{"compound": "BaEu2VO5", "space_group": "Immm", "method": "r2SCAN+U", "mean atomic volume [Å³/atom]": 14.5}
{"compound": "ordered W0.5Mo0.5Mn", "space_group": "Fm-3m, cubic", "method": "r2SCAN meta-GGA", "mean atomic volume [Å³/atom]": 14.0}
{"compound": "Ag2 Co1 S4 Sn1", "space_group": "I-4, tetragonal", "system": "-1% biaxial strain parallel to (001)", "method": "MACE-MPA-0 (machine-learned potential)", "mean atomic volume [Å³/atom]": 22.7}
{"compound": "Ge1 Pd2 Pt2", "space_group": "Pm, monoclinic", "method": "BEEF-vdW", "mean atomic volume [Å³/atom]": 16.7}
{"compound": "Au0.254Ag0.746", "space_group": "Fm-3m, cubic", "system": "statistically disordered mixed crystal", "method": "r2SCAN meta-GGA", "mean atomic volume [Å³/atom]": 17.3}
{"compound": "Ge3 La5 N1", "space_group": "P6_3/mcm, hexagonal", "method": "r2SCAN+rVV10", "mean atomic volume [Å³/atom]": 26.3}
{"compound": "Ni2 O7 V2", "space_group": "C2/m, monoclinic", "method": "r2SCAN+U", "mean atomic volume [Å³/atom]": 11.8, "experimental value": "Ni2 O7 V2 (P21/c): volume 11.33 Å³/atom (diffraction)"}
{"compound": "TeSe2", "space_group": "C2", "system": "-1.6% uniaxial strain along [010]", "method": "optPBE-vdW", "remark": "doubtful: it relaxed to a cell whose proportions differ from the given one's by over 8%", "mean atomic volume [Å³/atom]": 29.7}